Calculations on La2NiNpS5 (Cmc21) with r²SCAN yield a volume per atom of 22.4 A^3/atom. With r2SCAN+rVV10, we obtain for GdInTe2 (R-3m) a volume per atom of 33.7 A^3/atom. With DFT-LDA, we obtain for AuBi (Cmcm) a volume per atom of 24.8 A^3/atom. With r²SCAN, we obtain for MgCoB (P4/nmm) a volume per atom of 11.5 A^3/atom. Calculations on MgTaF6 (C2/m) with r²SCAN yield a volume per atom of 14.5 A^3/atom. With r²SCAN, we obtain for K2NdP5O15 (Cc) a volume per atom of 14.1 A^3/atom. Calculations on HfSn2 (Cmcm) with MACE-MPA-0 (machine-learned potential) yield a volume per atom of 22.6 A^3/atom. Calculations on CsPN2 (Fd-3m) with GAM yield a volume per atom of 14.1 A^3/atom. Calculations on Li7TaO6 (R3) with GGA-PBEsol yield a volume per atom of 9.2 A^3/atom. Calculations on PbO2 (P42/nmc) with r²SCAN yield a volume per atom of 13.1 A^3/atom. In experiments on PbO2 (P42/mnm), the volume is 13.88 Å³/atom (diffraction). With r²SCAN, we obtain for YZr5N4 (C2/m) a volume per atom of 15.1 A^3/atom. Calculations on W2Pt4Ni3 (C2/m) with PET-OMat-S (machine-learned potential) yield a volume per atom of 14.0 A^3/atom. Calculations on RhCu11 (C2/m) with optPBE-vdW yield a volume per atom of 12.4 A^3/atom. Calculations on Na3NbS2Se2 (Cmm2) with vdW-DF-C09 yield a volume per atom of 41.2 A^3/atom. Calculations on RbTlS2 (P-6m2) with SCAN+rVV10 yield a volume per atom of 31.2 A^3/atom. Calculations on rhenium (Pm-3n) with GGA-PBEsol yield a volume per atom of 14.8 A^3/atom. Measurements on Re (P63/mmc) find a volume of 14.71 Å³/atom (diffraction). With r²SCAN, we obtain for a random substitutional alloy of Ru0.133Al0.867As (F-43m) a volume per atom of 22.6 A^3/atom. Calculations on MgTiPt6 (P4/mmm) with r²SCAN yield a volume per atom of 15.1 A^3/atom. Calculations on Na2Cu2Si4O11 (P-1) with r2SCAN+U yield a volume per atom of 13.8 A^3/atom. Experimentally, it has a volume of 13.62 Å³/atom (298 K, diffraction). With PET-MAD-S 1.6 (machine-learned potential), we obtain for RbMgSb (P4/nmm) (pressure: 1 GPa) a volume per atom of 32.5 A^3/atom. With HSE, we obtain for ordered YSc0.5Ga0.5N2 (Pmm2) a volume per atom of 12.5 A^3/atom. With r²SCAN, we obtain for tungsten pentaboride (Pmmn) (nonmagnetic calculation) a volume per atom of 8.2 A^3/atom. With r2SCAN+rVV10, we obtain for Ra2Cu2PuS5 (C2/m) a volume per atom of 23.9 A^3/atom. With r²SCAN, we obtain for Zr7Sn16TcO48 (P-31m) a volume per atom of 12.1 A^3/atom.